Simulation summary

LDA predicts that N3 Ti1 W2 (P-6m2, #187) has a volume per atom of 9.6 Å3/atom. r²SCAN predicts that C1 Ho1 Rh3 (Pm-3m, #221) has a volume per atom of 14.2 Å3/atom. HSE06+D3 predicts that WZ indium arsenide has a volume per atom of 27.4 Å3/atom. In experiments on InAs (F-43m), the volume is 27.79 Å³/atom (diffraction). GGA-PBEsol gives potassium triselenide (Cmc21, #36) a volume per atom of 29.2 Å3/atom. Measurements on it find a volume of 30.89 Å³/atom (diffraction). r²SCAN gives β-cristobalite SiO2 (I-42d) a volume per atom of 15.0 Å3/atom. In the lab, SiO2 (P3121) shows a volume of 12.58 Å³/atom (diffraction). r²SCAN predicts that CuInSnS4 thiospinel (Imma, #74) has a volume per atom of 20.8 Å3/atom. HSE06+D3 predicts that Hf1 O4 Pb1 (I41/a, #88) has a volume per atom of 11.7 Å3/atom. GGA-PBE gives Cr1 Re2 Ti1 (Fm-3m, #225) a volume per atom of 14.2 Å3/atom. GGA-PBE gives Cu2 Na2 S4 Ti1 (Cm, #8) a volume per atom of 20.9 Å3/atom. r²SCAN predicts that As1 Mn4 Sb1 (P4mm, #99) has a volume per atom of 17.4 Å3/atom. HSE06 predicts that Cl6 Cs2 Sb1 (I41/amd, #141) has a volume per atom of 34.8 Å3/atom. GGA-PBEsol gives nordenskiöldine (CaB2SnO6) a volume per atom of 11.0 Å3/atom. As measured, CaB2SnO6 (R-3) has a volume of 10.96 Å³/atom (diffraction). r²SCAN predicts that B6 Gd1 Ti2 (P6/mmm, #191) has a volume per atom of 9.7 Å3/atom. GGA-PBEsol predicts that B2 cobalt aluminide (at a pressure of 9 GPa) has a volume per atom of 10.8 Å3/atom. GGA-PBE gives Se4 Si1 Sr2 (P21/m, #11) a volume per atom of 28.6 Å3/atom. GGA-PBEsol gives Os2 Pt1 W2 (Cmcm, #63) a volume per atom of 14.7 Å3/atom.